Computed values

At the r2SCAN level, Hf₂TiRu (P4/mmm) ((001) plane strained biaxially by +0.75%) shows a lattice parameter a of 3.248 angstrom, a lattice parameter c of 6.973 angstrom, a crystal density of 11.42 g/cm³, a mean nearest-neighbor separation of 2.840 angstrom, a minimum distance from Hf to its nearest neighbors of 2.795 angstrom and a longest Hf bond length in the first coordination shell of 3.248 angstrom.

According to r²SCAN+D3(BJ), a bismuth substitutional on selenium (Bi_Se) in cinnabar-type HgSe (1-in-12 replacement) has a lattice parameter a of 4.339 angstrom, a lattice parameter c of 9.875 angstrom, a ⟨dNN⟩ (dopant site, 2-fold coordination) of 2.754 angstrom and a relative change in volume per atom of 2.221 %.

At the r²SCAN+D3(BJ) level, ordered W₀.₂₅Mo₀.₇₅Se₂ (P6̄m2) shows a lattice parameter a of 3.301 angstrom, a lattice parameter c of 26.04 angstrom, a crystal density of 7.455 g/cm³ and a mean nearest-neighbor separation of 2.527 angstrom.

According to r²SCAN+D3(BJ), 2H-WSe₂ (P6₃/mmc) (P = 1.5 GPa) has a lattice parameter a of 3.284 angstrom, a lattice parameter c of 12.81 angstrom, a crystal density of 9.492 g/cm³, a mean nearest-neighbor separation of 2.525 angstrom, a minimum distance from Se to its nearest neighbors of 2.525 angstrom and a longest Se bond length in the first coordination shell of 2.525 angstrom. When WSe2 (hexagonal, P63/mmc) at ambient pressure is measured, a = 3.29, c = 12.95 Å and the density is 9.2 g/cm³ (298 K).

At the revPBE level, TeI₄ (I4₁/amd) (remark: it relaxed far from the starting structure) shows a lattice parameter a of 22.106 angstrom and a lattice parameter c of 13.681 angstrom. Experimentally, TeI4 (I41/amd) has a = 16.12, c = 11.2 Å (tetragonal, X-ray diffraction).

At the HSE06 level, Ca2PtO4 (Pbam) shows a lattice parameter a of 5.719 angstrom, a unit-cell parameter b of 9.544 angstrom and a lattice parameter c of 3.205 angstrom.

According to r2SCAN, W₂Ru₃Ir₃ (Amm2) has a lattice parameter a of 4.367 angstrom, a unit-cell parameter b of 5.481 angstrom, a lattice parameter c of 9.502 angstrom, a crystal density of 18.22 g/cm³ and a mean nearest-neighbor separation of 2.691 angstrom.

According to r2SCAN, C15 HfZn₂ (Fd3̄m) has a lattice parameter a of 7.282 angstrom. When it is measured, a = 7.32 Å (experimental value quoted from Drašner and Blažina).

According to PBEsol, NiCuIr (Imma) (at 4.5 GPa) has a lattice parameter a of 4.564 angstrom, a unit-cell parameter b of 4.663 angstrom, a lattice parameter c of 6.546 angstrom, a crystal density of 14.99 g/cm³, a mean nearest-neighbor separation of 2.423 angstrom and a mean Ir-site bond distance (CN = 16) of 2.739 angstrom.

According to HSE06+D3, Te₂As₂S (R3̄m) has a lattice parameter a of 3.870 angstrom, a lattice parameter c of 28.90 angstrom, a crystal density of 5.809 g/cm³ and a mean nearest-neighbor separation of 2.733 angstrom.

At the MS2 level, Sc₂Al (P6₃/mmc) shows a lattice parameter a of 4.872 angstrom and a lattice parameter c of 6.187 angstrom. Experimentally, it has a = 4.888, c = 6.166 Å (Ni2In type, powder, X-ray diffraction).

At the BLYP level, Li2Mo2O5(SeO3)2 (Pmn21) shows a lattice parameter a of 8.522 angstrom, a unit-cell parameter b of 17.215 angstrom and a lattice parameter c of 19.878 angstrom.

According to r2SCAN, TiOCl (Pmmn) has a lattice parameter a of 3.377 angstrom, a unit-cell parameter b of 3.769 angstrom and a lattice parameter c of 8.314 angstrom. Experimentally, it has a = 3.789 Å (orthorhombic layered, 293 K, powder x-ray diffraction, on the paper's own axes).

At the HSE06 level, Ca₃CdZn₂N₂As₂ (Pm) shows a lattice parameter a of 6.701 angstrom, a unit-cell parameter b of 3.821 angstrom, a lattice parameter c of 7.727 angstrom, a crystal density of 4.747 g/cm³, a mean nearest-neighbor separation of 2.217 angstrom and a lattice angle β of the conventional cell of 106.9 degrees.

At the PBEsol level, Co₄Ni (Immm) ((100) plane strained biaxially by +1%) shows a lattice parameter a of 2.421 angstrom, a unit-cell parameter b of 3.520 angstrom, a lattice parameter c of 12.32 angstrom, a crystal density of 9.312 g/cm³, a mean nearest-neighbor separation of 2.421 angstrom and a minimum distance from Ni to its nearest neighbors of 2.421 angstrom.

At the PBEsol level, BaMn₂Sb₂ (I4/mmm) shows a lattice parameter a of 4.294 angstrom and a lattice parameter c of 13.706 angstrom. In experiments on it, a = 4.39, c = 14.28 Å (single crystal, 6 K, single-crystal neutron diffraction).